Simulation summary

r2SCAN gives orthorhombic La$_4$Cu$_5$As$_8$ (Amm2) a cell volume per atom of 20.1 Å³/atom.
Experimentally, WP (Pnma) has a volume of 14.39 Å³/atom (diffraction). PBEsol predicts that hexagonal WP (P$\bar{6}$m2) has a cell volume per atom of 14.3 Å³/atom.
r2SCAN predicts that orthorhombic Co$_6$Fe$_3$Al$_2$In (Immm) (-1.5% uniaxial strain along [100]) has a cell volume per atom of 11.8 Å³/atom.
r2SCAN predicts that orthorhombic SrYGa$_3$ (Cmcm) has a cell volume per atom of 24.7 Å³/atom.
PBEsol predicts that monoclinic Pt$_3$S$_3$TeSe$_2$ (Cm) (+1.6% biaxial strain in the (001) plane) has a cell volume per atom of 20.8 Å³/atom.
r2SCAN predicts that a random alloy of Ag0.492Al0.508 (Fm-3m) has a cell volume per atom of 16.4 Å³/atom.
r2SCAN gives monoclinic WRuIr$_2$Pt (P2$_1$/m) a cell volume per atom of 14.5 Å³/atom.
HSE12s predicts that tetragonal Ti$_2$WB$_2$ (P4/mbm) has a cell volume per atom of 11.4 Å³/atom.
HSE06 predicts that hexagonal Cu$_3$Zn (P$\bar{6}$m2) has a cell volume per atom of 12.5 Å³/atom.
r2SCAN+rVV10 predicts that orthorhombic CsRb$_2$GaBi$_2$ (Ibam) has a cell volume per atom of 44.4 Å³/atom.
r2SCAN predicts that orthorhombic AgPtAuO$_2$ (Cmc2$_1$) has a cell volume per atom of 13.5 Å³/atom.
PET-OMAD-S (machine-learned potential) predicts that tetragonal CaTiIrAl (P4$_2$22) has a cell volume per atom of 16.7 Å³/atom.
r2SCAN gives tetragonal La$_2$Ir$_4$CuSb$_3$ (P$\bar{4}$m2) a cell volume per atom of 20.7 Å³/atom.
r2SCAN+rVV10 gives trigonal LiBiSnCl$_6$ (P$\bar{3}$1c) a cell volume per atom of 26.6 Å³/atom.
Experimentally, La2CCl (R-3m) has a volume of 23.54 Å³/atom (diffraction). r2SCAN predicts that rhombohedral La$_2$CCl (R$\bar{3}$m) has a cell volume per atom of 23.7 Å³/atom.
r2SCAN gives Y2Ag3Si (Fmmm) a cell volume per atom of 21.4 Å³/atom.